r²SCAN+U run on orthorhombic Ac1 Fe1 O3 in Imma finished: number of 3d electrons per iron atom in filled states = 5.7, occupied Fe 3d band centre relative to the VBM = -5.44 eV, number of 6d electrons per actinium atom in filled states = 1.1, occupied Ac 6d band centre relative to the VBM = -2.94 eV, number of 5f electrons per actinium atom in filled states = 0.4, occupied Ac 5f band centre relative to the VBM = -2.62 eV
r²SCAN with HSE06 band edges run on orthorhombic N2 O3 Ti3 in Cmcm, oxygen-on-nitrogen antisite (remark: further charges may be stable) finished: charge-state transition level (+/0) referenced to the VBM = 2.72 eV, charge-state transition level (+/0) under the CBM = 0.01 eV
HSE06+D3 run on hexagonal Ga1 In1 Se1 Te1 in P6_3mc, sheet, 1 monolayer finished: energy of cleavage = 0.19 J/m2
HSE06+SOC run on tetragonal Bi4Ti3O12, holes finished: S at carrier concentration 1e+18 cm⁻³ and T = 900 K = 629 uV/K, S at carrier concentration 1e+19 cm⁻³ and T = 900 K = 431 uV/K, S at carrier concentration 1e+20 cm⁻³ and T = 900 K = 234 uV/K, S at carrier concentration 1e+21 cm⁻³ and T = 900 K = 89 uV/K
r2SCAN meta-GGA run on orthorhombic Ba2 Bi1 O5 Rb1 in Immm, at T = 300 K finished: phonon thermal conductivity (κph) = 1.8 W/mK, lattice thermal conductivity κ_pure of isotopically pure material = 1.8 W/mK, lattice contribution to the thermal conductivity with 100 nm grains = 1.5 W/mK, lattice contribution to the thermal diffusivity = 0.95 mm²/s, CV = 1.91 MJ/(m³ K), mode-heat-capacity-weighted average anharmonic linewidth as a percentage of frequency = 6.9
r²SCAN+U+rVV10 run on monoclinic C4H8K2N4NiO10 in P2_1/c finished: 44 component of the elastic stiffness tensor in Voigt notation = 19.8 GPa, 55 component of the elastic stiffness tensor in Voigt notation = 18.5 GPa, 66 component of the elastic stiffness tensor in Voigt notation = 13.5 GPa, 15 component of the elastic stiffness tensor in Voigt notation = -2.1 GPa, 25 component of the elastic stiffness tensor in Voigt notation = 2.2 GPa, 35 component of the elastic stiffness tensor in Voigt notation = -13.5 GPa
r2SCAN meta-GGA run on ScNi4Ga in F-43m finished: wavelength of the reflectance dip = 410 nm, reflectance at the dip = 45 %
r²SCAN+U run on Sc3TiO6 in P-1 finished: me* = 3.80 m_0
r2SCAN meta-GGA run on tetragonal Cu3 Rh1 Sn4 Sr2 in P-4m2 finished: Sr 4d projected DOS at the Fermi level (states/eV per Sr atom) = 0.44, Rh 4d projected DOS at the Fermi level (states/eV per Rh atom) = 0.85, Cu 3d projected DOS at the Fermi level (states/eV per Cu atom) = 0.11, Sn 5s projected DOS at the Fermi level (states/eV per Sn atom) = 0.056, Sn 5p projected DOS at the Fermi level (states/eV per Sn atom) = 0.47
DFT (PBEsol) run on tetragonal Co1 Mo1 in P4/mmm finished: a-axis lattice constant = 2.616 angstrom, c-axis lattice parameter = 3.651 angstrom, mass density = 10.29 g/cm3, average nearest-neighbour interatomic distance = 2.599 angstrom, average bond length from Mo to its 12 closest atoms = 2.605 angstrom
Hartree-Fock run on rhombohedral In4 O9 Sr3 in R3, at the lattice parameters of Sr3Lu4O9 finished: calculated energy band gap = 10.78 eV
HSE06 hybrid DFT run on (110) triclinic K4 Nb2 O23 Si8 surface in P-1, O termination above K, KO, Si and O, from the bulk band edges finished: CBM depth below vacuum = 1.83 eV
r2SCAN meta-GGA run on hexagonal Cl2 H12 Sr7 in P-6 finished: calculated energy band gap = 4.42 eV
HSE06 hybrid DFT run on Ca3Cu2O4Cl2 in I4/mmm finished: calculated energy band gap = 2.72 eV [lab value: band gap = 1.4 eV (single crystal, 77 K, scanning tunnelling spectroscopy)]
HSE06+SOC run on monoclinic Hf1 S2 in P2_1/m, electrons finished: peak τ-scaled power factor σS²/τ at room temperature under the constraint abs(S) ≥ 100 μV K⁻¹ = 4.3 ×10¹⁰ W/(m K² s), peak τ-scaled power factor σS²/τ at 600 K under the constraint abs(S) ≥ 100 μV K⁻¹ = 25 ×10¹⁰ W/(m K² s)
DFT-LDA run on trigonal Ag1 Rh1 S2 in P3m1 finished: calculated energy band gap = 0.40 eV
r2SCAN meta-GGA run on Ca2MgPt2 in Immm finished: single-axis rms displacement u_rms (Ca, 298 K) = 0.097 angstrom, single-axis rms displacement u_rms (Mg, 298 K) = 0.100 angstrom, single-axis rms displacement u_rms (Pt, 298 K) = 0.093 angstrom
DFT (PBEsol) run on Nb4W in I4/m finished: V/N = 17.1 A^3/atom
SevenNet-0 (machine-learned potential) run on tetragonal Co2 Ga3 Pt1 in P4/mmm (remark: doubtful: it relaxed to a cell whose proportions differ from the given one's by over 8%) finished: V/N = 13.1 A^3/atom
r²SCAN+U run on monoclinic Ba2 Cl1 F7 Mn1 Ni1 in P2_1/m finished: magnetization M = 0.25 μB per atom
r²SCAN+SOC run on monoclinic O8 Pt3 Sr2 in C2/m, holes (remark: The undoped crystal's own electrons and holes change the coefficient by 10 μV/K or more up to 10¹⁸ per cm³ at 900 K, and the second set's often at heavier doping and lower temperature too. Those values hang on the gap, and on giving electrons and holes the same relaxation time. r2SCAN usually makes a gap too narrow. HSE06 gives these bands a gap of 2.90 eV) finished: S at carrier concentration 1e+18 cm⁻³ and T = 900 K = 749 uV/K, S at carrier concentration 1e+19 cm⁻³ and T = 900 K = 577 uV/K, S at carrier concentration 1e+20 cm⁻³ and T = 900 K = 379 uV/K, S at carrier concentration 1e+21 cm⁻³ and T = 900 K = 180 uV/K
r²SCAN+U shifted to the HSE06 gap run on Na2CrCl4 in P21/c finished: RI (long-wavelength limit) = 1.67, high-frequency dielectric constant ε∞ = 2.78, RI at 589 nm = 1.69, birefringence Δn at long wavelengths = 0.045, optical birefringence at 589 nm = 0.048, Abbe value = 40
r²SCAN with HSE06 band edges run on orthorhombic Mg1 Nb2 O6 in Pbcn, vacancy on the magnesium sublattice (remark: further charges may be stable) finished: charge-state transition level (+/2−) referenced to the VBM = 1.39 eV, charge-state transition level (+/2−) under the CBM = 3.81 eV
r²SCAN+rVV10 run on trigonal S1 Se1 W1 in P-3m1 finished: B/G = 1.39, longitudinal acoustic velocity = 3.61 km/s, speed of sound (transverse waves) = 2.19 km/s, mean sound speed = 2.42 km/s, θ_Debye = 268 K, κL,min = 0.62 W/mK
optB88-vdW run on (11-20) trigonal Cd1 Cl6 Cr1 Tl1 surface in P312, thickness t = 13.0 Å (remark: doubtful: it includes the strain energy of another functional's geometry) finished: surface energy γ = 0.37 J/m2
SOGGA11 run on IrAgCu3 in Cm finished: V/N = 14.1 A^3/atom
r2SCAN meta-GGA run on ScNi2Ga in Fm-3m, (111) surface, ending in Ni over Ga and, on the other side, ending in Sc over Ni finished: averaged surface energy E_surf = 1.73 J/m2, mean direction-averaged surface stress (tensile positive) = 3.7 N/m
r²SCAN+rVV10 with HSE06 band edges run on SnO2(110) (P4_2/mnm) covered by Li2AgSb(100) (F-43m), fit 2 finished: valence band step from the substrate to the film = 3.94 eV, conduction band step from the substrate to the film = 1.76 eV
DFT (PBEsol) run on orthorhombic Hg1 Pb3 S1 Te3 in Amm2 (remark: without LO-TO splitting) finished: highest optical phonon frequency at Γ = 203 cm^-1
r2SCAN meta-GGA run on rhombohedral Mg3 N8 Ta3 Ti1 in R-3m (remark: metallic, and in good metals electrons carry most of the heat) finished: B/G = 1.41, longitudinal acoustic velocity = 7.10 km/s, speed of sound (transverse waves) = 4.29 km/s, mean sound speed = 4.74 km/s, θ_Debye = 637 K, κL,min = 1.8 W/mK
HSE06 hybrid DFT run on monoclinic Cl2 Cs2 I4 Pt1 in C2/m finished: calculated energy band gap = 1.28 eV
r2SCAN meta-GGA run on tetragonal Be3 O4 Zn1 in I-42m finished: average Bader charge of Zn = 1.27 e, average Bader charge of Be = 1.76 e, average Bader charge of O = -1.64 e